First-principles data

SbF5 (space group C2/c) | r2SCAN+rVV10 shifted to the HSE06 gap | n(589 nm) at 45° from c 1.47 | refractive index at 589 nm for light polarized along b 1.49 | index of refraction at 589 nm along a principal axis tilted 29° from a 1.50
CaMg(AsO4)F (space group C2/c), Mg vacancy, in the growth that favours it most | r2SCAN with HSE06 band edges | formation energy at the VBM for charge state -2 8.88 eV
(001) PbLu6Bi9Te24 surface (space group Cm) | RPBE | RPBE E_ad(CO) -0.01 eV
C12H16Br2 (space group P2_1/c) | r2SCAN+rVV10 shifted to the HSE06 gap | refractive index in the long-wavelength limit 1.84 | optical dielectric constant 3.37 | real part of the complex refractive index at 589 nm 1.89 | optical birefringence (λ → ∞) 0.255 | 589 nm birefringence 0.311 | Abbe number (ν_d) 18
Ba5SrO6 (space group C2/m), p-type conduction | HSE06 + spin-orbit coupling | thermopower at 300 K for a doping level of 1e+18 cm⁻³ 667 μV/K | thermopower at 300 K for a doping level of 1e+19 cm⁻³ 470 μV/K | thermopower at 300 K for a doping level of 1e+20 cm⁻³ 283 μV/K | thermopower at 300 K for a doping level of 1e+21 cm⁻³ 130 μV/K
Sr2NiN2 (space group I4/mmm) | r2SCAN | 1D u_rms(Sr) at 298 K 0.083 Å | 1D u_rms(Ni) at 298 K 0.082 Å | 1D u_rms(N) at 298 K 0.092 Å
Li2BaMg2Si2 (space group R-3m), CB electrons | r2SCAN + spin-orbit coupling (remark: The undoped crystal's own electrons and holes change the coefficient by 10 μV/K or more up to 10²⁰ per cm³ at 300 K, up to 10²⁰ at 600 K and up to 10²⁰ at 900 K, and the second set's often at heavier doping and lower temperature too. Those values hang on the overlap, and on giving electrons and holes the same relaxation time. r2SCAN can close a real gap. HSE06 gives these bands no gap) | thermopower at 300 K for a doping level of 1e+18 cm⁻³ -20 μV/K | thermopower at 300 K for a doping level of 1e+19 cm⁻³ -24 μV/K | thermopower at 300 K for a doping level of 1e+20 cm⁻³ -55 μV/K | thermopower at 300 K for a doping level of 1e+21 cm⁻³ -29 μV/K
CoTi4(PO4)6 (space group R-3), temp. 300 K | r2SCAN+U | κ_L 2.6 W/(m·K) | isotopically pure κ_ph 2.6 W/(m·K) | lattice thermal conductivity κ_L for 100 nm grains 2.1 W/(m·K) | lattice thermal diffusivity 1.2 mm²/s | isochoric volumetric heat capacity 2.13 MJ/(m³ K) | heat-capacity-weighted mean anharmonic linewidth relative to frequency (%) 3.0
Ba2LaZrO6 (space group C2/m) | r2SCAN | Curie temperature (Tc) 114 K | mean-field ordering temperature 155 K | Curie–Weiss temperature 155 K | spin-wave bandwidth 715 meV
Rb2LiAlBi2 (space group Ibam) | r2SCAN + spin-orbit coupling (remark: The undoped crystal's own electrons and holes change the coefficient by 10 μV/K or more up to 10¹⁸ per cm³ at 600 K and up to 10¹⁹ at 900 K, and the second set's often at heavier doping and lower temperature too. Those values hang on the gap, and on giving electrons and holes the same relaxation time. r2SCAN usually makes a gap too narrow. HSE06 gives these bands a gap of 0.55 eV) | undoped a-axis Seebeck coefficient at 300 K -353 μV/K | undoped thermopower at 900 K with ∇T along b -402 μV/K
CaIn6Ga (space group P4/mmm), neutral V_In (site 1 of 2), simulation box of 32 atoms | HISS | density of electronic states g(E) within roughly 0.4 eV on either side of the Fermi level 0.393 states/eV per atom
Hf4Ni4Si7 (space group I4/mmm) | r2SCAN | ε_1 at 633 nm 3.6 | imaginary permittivity ε″ at 633 nm 19
Ag3Zn (space group P4/mmm) | r2SCAN | average Bader volume of Ag 17.5 Å^3 | average Bader volume of Zn 13.3 Å^3
P63/mmc AuSn(0001) on P21/c MoO2(10-1) | r2SCAN+rVV10 | smallest cross-interface atomic separation 2.11 Å
La2CuS4 (space group P21/c) | r2SCAN + spin-orbit coupling | intrinsic charge-carrier density (n_i, 900 K) 7.8e+15 per cm³
(10-11) Ag2Cu5 surface (space group R-3m), 11.5 Å thick film | r2SCAN | density of electronic states g(E) within roughly 0.2 eV on either side of the Fermi level 0.294 states/eV per atom
CaCu3Si (space group I4mm), at the lattice parameters of CaPt3Si | PBEsol | bulk resistivity at room temperature 22 uOhm cm
MgYZnGe2 (space group P3m1) | PBEsol | minimum optical phonon frequency ω_min at the Γ point (imaginary modes negative) 94.01 cm^-1 | basal-plane resistivity due to electron-phonon scattering at 300 K 18.15 uOhm cm | phonon-limited resistivity along the c axis at 300 K 17.95 uOhm cm | total EPC strength λ 0.369 | electron mean free path at 300 K 9.109 nm
Tl3PmEr2Se6 (space group C2/m) | r2SCAN+rVV10 | conduction-band effective mass 0.74 m0
SrTe3O8 (space group P4_2/m), F_O, Wyckoff site 8k, x = 0.19, y = 0.59, z = 0.19 | HSE06 | charge-state transition level (-1/+1) referenced to the VBM 2.42 eV | charge-state transition level (-1/+1) under the CBM 1.30 eV
L11 PtCu (space group R-3m) | r2SCAN | reflectivity (450 nm) 60 % | reflectivity (550 nm) 64 % | reflectivity (633 nm) 67 % | reflectivity (650 nm) 68 %
(010) Mn2B surface (space group Fddd), 5.3 Å thick film | PBEsol (remark: doubtful) | magnetization M 0.8 μB per atom
BaZrSe3 (space group Pnma) | r2SCAN+rVV10 | bulk modulus under hydrostatic loading 49.6 GPa
(101) FeSi2 surface (space group P4/mmm) | r2SCAN | work function Φ 4.6 eV [experiment: FeSi2 (Cmce): work function 4.7 eV (film, ultraviolet photoelectron spectroscopy)]